Simulation summary

Q: What does HSE give for a neutral vacancy on the Pd sublattice in PdAuO2 (space group P63/mmc) (relative to the pure elements, supercell of 32 atoms) (remark: doubtful: it includes the strain energy of another functional's geometry)?
A: The formation enthalpy is -0.25 eV.

Q: What does r2SCAN+U give for Zn2Mn2Nb2O9 (space group P-3c1)?
A: The Zn phonon band center is 159 1/cm, the Mn phonon band center is 188 1/cm, the Nb phonon band center is 252 1/cm and the O phonon band center is 421 1/cm.

Task: estimate the r2SCAN+rVV10 result for KH2SI (space group Pmma).
Answer: magnitude of CQ(H) 0.136 MHz, highest nuclear quadrupole resonance frequency of hydrogen 0.107 MHz, electric field gradient Vzz at S -20.3 ×10²¹ V/m², η of the EFG at S 0.67, magnitude of CQ(S) 34.0 MHz and highest nuclear quadrupole resonance frequency of sulfur 18.2 MHz

Q: What does HSE06+D3 give for fcc Ar?
A: The computed energy band gap is 10.20 eV.
Experiment gives Ar (Fm-3m) a band gap of 14.16 eV (limit of the j=3/2 exciton series).

Q: What does r2SCAN+rVV10 give for ZnO(10−10) with a Co(0001) overlayer?
A: The film–substrate separation is 1.99 Å.

Task: estimate the PET-OMat-S (machine-learned potential) result for HfNbLiCuSn4 (space group Pmm2).
Answer: V/N 19.8 Å^3/atom

Q: What does r²SCAN give for BaCuAgAs2 (space group I-4m2)?
A: The formation energy is -0.55 eV atom⁻¹.

Task: estimate the r2SCAN+U result for MnIn2SnO6 (space group R3).
Answer: C11 287 GPa, C12 150 GPa, C13 110 GPa, C33 220 GPa, C44 59.8 GPa and C14 10.6 GPa

Task: estimate the r²SCAN result for Mg4IrAg (space group C2/m).
Answer: position of the reflectivity dip 520 nm and reflectance at the dip 54 %

Q: What does r2SCAN+rVV10 give for La4Ir2Ag (space group R-3m)?
A: The interband imaginary permittivity ε″ at 3 eV is 9.9 and the interband imaginary permittivity ε″ at 5 eV is 6.5.

Q: What does r²SCAN give for Zr3Ru4In (space group R-3m) (remark: metallic, and in good metals electrons carry most of the heat)?
A: The Pugh's ratio B/G is 2.17, the compressional wave velocity is 5.68 km s⁻¹, the speed of sound (transverse waves) is 3.03 km s⁻¹, the average speed of sound is 3.39 km s⁻¹, the θD is 392 K and the κ_min is 0.99 W/mK.

Task: estimate the r²SCAN result for Sc6GeTe5 (space group C2/m).
Answer: intraband plasma frequency 2.91 eV, root-mean-square Fermi velocity 3.53 ×10⁵ m/s, ρ0λ product 21.6 ×10⁻¹⁶ Ω m², plasma frequency along the direction where it is lowest 2.72 eV, maximum plasma energy ħω_p 3.09 eV and ρλ product along the best axis 19.5 ×10⁻¹⁶ Ω m²

Task: estimate the r²SCAN result for LaNi2Bi2 (space group P4/nmm).
Answer: average Bader volume of La 23.5 Å^3, average Bader volume of Ni 16.3 Å^3 and average Bader volume of Bi 27.0 Å^3

Q: What does r²SCAN give for La4PdPt2 (space group C2/m)?
A: The resistivity–mean free path product along the worst axis is 27.7 ×10⁻¹⁶ Ω m².

Q: What does r2SCAN+rVV10 give for C6H6KLiO7 (space group P-1)?
A: The formation energy is -1.03 eV atom⁻¹.

Q: What does r²SCAN give for BaNbO2N (space group P4mm)?
A: The max. EO coefficient rij is 18.8 pm/V, the max. electro-optic FOM (n³r) is 236 pm/V and the largest n³r divided by the dielectric constant along the field is 7.63 pm/V.

Q: What does r2SCAN+rVV10 give for LiCu5Br12 (space group C2/m)?
A: The average Bader volume of Li is 3.7 Å^3, the average Bader volume of Cu is 12.0 Å^3 and the average Bader volume of Br is 32.2 Å^3.

Task: estimate the GGA-PBEsol result for BaSrZnAsSb (space group Pm) (remark: doubtful: the gap is so narrow that the bands may be inverted).
Answer: directionally averaged hole effective mass (harmonic mean) 0.158 m₀

Q: What does r²SCAN give for Hf3Ti3NiSb2 (space group P-62m)?
A: The d ln μ/d ln V of the magnetic moment μ is 23.2 and the bulk modulus B is 120 GPa.

Q: What does r²SCAN give for SrRuO3 (space group C2/m) (T = 600 K)?
A: The median phonon group velocity (heat-carrying modes, minimum-κ direction) is 2.4 km s⁻¹ and the median phonon lifetime (heat-carrying modes, minimum-κ direction) is 9.0 ps.

Task: estimate the r²SCAN result for Sc replacing Ge in Y5Ge3 (space group P63/mcm) (doped with 8.33% scandium).
Answer: unit-cell parameter a 8.545 Å, lattice parameter c 6.434 Å, mean dopant-site bond length (CN = 11) 3.258 Å and relative change in volume per atom 1.432 %

Q: What does r²SCAN give for TiFe3 (space group Fm-3m)?
A: The L* (CIELAB colour) is 78, the color coordinate a* is -2, the CIELAB b* is -2 and the chroma C* is 2.

Task: estimate the r2SCAN shifted to the HSE06 gap result for KAsO2 (space group Pbcm).
Answer: n (E ∥ a, λ = 589 nm) 1.71, refractive index n along [010] at λ = 589 nm 1.84 and c-axis refractive index at 589 nm 1.82

Task: estimate the PET-OMat-S (machine-learned potential) result for TaV2SiC4 (space group P3m1) ((10-10) biaxial strain, ε = +1%) (remark: without LO-TO splitting).
Answer: ω_max(Γ) 716 1/cm

Task: estimate the r²SCAN result for NaGaO2 (space group R-3m) (+1% biaxial strain in the (0001) plane).
Answer: unit-cell parameter a 3.007 Å, lattice parameter c 15.87 Å, density ρ 4.998 g/cm^3, nearest-neighbor distance averaged over all atoms 2.110 Å, distance from sodium to the closest atom in its first coordination shell 2.361 Å and maximum distance from Na to its first-shell neighbors 2.361 Å
Experimentally, unstrained NaGaO2 (β-NaFeO2 type, Pna21) has a density of 3.91 g/cm³.

Task: estimate the r²SCAN result for Cu2S (space group Imm2).
Answer: interband imaginary permittivity ε″ at 3 eV 12 and interband imaginary permittivity ε″ at 5 eV 8.2

Task: estimate the r2SCAN with spin–orbit coupling result for CuAlTeS (space group I212121) (remark: The undoped crystal's own electrons and holes change the coefficient by 10 μV/K or more up to 10¹⁸ per cm³ at 900 K, and the second set's often at heavier doping and lower temperature too. Those values hang on the gap, and on giving electrons and holes the same relaxation time. r2SCAN usually makes a gap too narrow. HSE06 gives these bands a gap of 1.65 eV).
Answer: ratio of a-axis electrical conductivity to relaxation time at 600 K without doping 9.4e-05 ×10¹⁸ per Ω m s, ratio of a-axis electrical conductivity to relaxation time at 900 K without doping 0.0078 ×10¹⁸ per Ω m s, intrinsic electrical conductivity in the b direction divided by the relaxation time at 600 K 8.9e-05 ×10¹⁸ per Ω m s, intrinsic electrical conductivity in the b direction divided by the relaxation time at 900 K 0.0074 ×10¹⁸ per Ω m s, intrinsic electrical conductivity in the c direction divided by the relaxation time at 600 K 8.3e-05 ×10¹⁸ per Ω m s and intrinsic electrical conductivity in the c direction divided by the relaxation time at 900 K 0.0067 ×10¹⁸ per Ω m s

Task: estimate the r2SCAN+rVV10 result for a film of hexagonal MoS2(0001) on tetragonal AlGaAs2(112) [zincblende (110)].
Answer: work of separation W_sep 0.25 J/m^2, d_min (film–substrate) 3.43 Å and interface dipole potential step ΔV 0.12 eV

Q: What does r2SCAN+rVV10 give for C15H14InNOS (space group P-1)?
A: The electric field gradient Vzz at S is 17.1 ×10²¹ V/m², the η of the EFG at S is 0.78, the magnitude of CQ(S) is 28.7 MHz and the highest nuclear quadrupole resonance frequency of sulfur is 15.7 MHz.

Task: estimate the r²SCAN result for Sr3Ca2Cu (space group Immm).
Answer: Sr 4d projected DOS at the Fermi level (states/eV per Sr atom) 0.73, Ca 3d projected DOS at the Fermi level (states/eV per Ca atom) 0.69 and Cu 3d projected DOS at the Fermi level (states/eV per Cu atom) 0.026

Task: estimate the r2SCAN+rVV10 result for a film of tetragonal Sr2Nb5O9(001) on zircon-type HfSiO4(110).
Answer: d_min (film–substrate) 2.30 Å and interface dipole potential step ΔV -0.825 eV

Task: estimate the HSE result for NbPtNi4 (space group F-43m).
Answer: lowest ω_opt(Γ) (< 0 if imaginary) 134.4 1/cm